Within r2SCAN, Sc2SeS2 in C2/m is found to have a density of 3.47 g/cm3, an energy relative to the most stable decomposition products of 5 meV per atom and an atomisation energy per atom of 5.42 eV/atom.
Sr3AuN in Pm-3m was studied in r2SCAN, where its density equals 5.726 g/cm3, its mean nearest-neighbour distance equals 2.794 angstrom, its length of lattice vector a equals 5.160 angstrom and its mean distance between the strontium site and the 2 closest atoms equals 2.580 angstrom.
Within r2SCAN, CuBS2 in I-42d is found to have a density of 4.09 g/cm3, an energy relative to the most stable decomposition products of -16 meV per atom and an atomisation energy per atom of 4.44 eV/atom.
Within r²SCAN+rVV10, Ag2CdSnTe4 in I-4 is found to have a density of 5.95 g/cm3, an energy relative to the most stable decomposition products of 19 meV per atom and an atomisation energy per atom of 2.85 eV/atom.
PbCu2CdTe3S in Cm was studied in r²SCAN+rVV10, where its density equals 6.36 g/cm3, its energy relative to the most stable decomposition products equals 115 meV per atom, its atomisation energy per atom equals 3.15 eV/atom and its density of states at the Fermi energy equals 0.17 per eV per atom.
Within r2SCAN, SrNbWTe5 in P21/m is found to have a density of 6.85 g/cm3, an energy relative to the most stable decomposition products of 72 meV per atom, an atomisation energy per atom of 4.13 eV/atom and a density of states at the Fermi energy of 0.38 per eV per atom.
Within r²SCAN+rVV10, In4Te2S in P21212 is found to have a density of 5.94 g/cm3, an energy relative to the most stable decomposition products of 18 meV per atom and an atomisation energy per atom of 3.10 eV/atom.
Within r²SCAN+rVV10, amorphous Sb23Sn9Te68 (remark: a learned potential made the glass) is found to have a density of 5.91 g/cm3.
Within r2SCAN, KAuS in Cmcm is found to have a density of 5.381 g/cm3, a mean nearest-neighbour distance of 2.619 angstrom, a length of lattice vector a of 6.319 angstrom, a b of 7.849 angstrom, a c-axis length of 6.674 angstrom and a mean distance between the potassium site and the 13 closest atoms of 3.560 angstrom. Experimentally, it has a = 6.304, b = 7.85, c = 6.52 Å (diffraction, on the paper's own axes).
Ba5Ga5Cd in P-6m2 was studied in r2SCAN, where its density equals 5.446 g/cm3, its mean nearest-neighbour distance equals 3.122 angstrom, its length of lattice vector a equals 6.002 angstrom, its c-axis length equals 11.21 angstrom and its mean distance between the cadmium site and the 5 closest atoms equals 3.596 angstrom.
ordered Mg0.75Hg0.25Te in P-43m was studied in r2SCAN, where its density equals 4.758 g/cm3, its mean nearest-neighbour distance equals 2.804 angstrom, its length of lattice vector a equals 6.492 angstrom and its mean Mg–neighbor distance (4 nearest neighbors) equals 2.797 angstrom.
Within r²SCAN+rVV10, amorphous Hf60Si29Al11 oxynitride with 38% N (remark: a learned potential made the glass) is found to have a density of 7.343 g/cm3, an elastic modulus (E) of 154.130 GPa, an average cation CN of 5.226, a bond length averaged over all bonds of 2.002 angstrom and a per-atom formation energy of -2.643 eV/atom.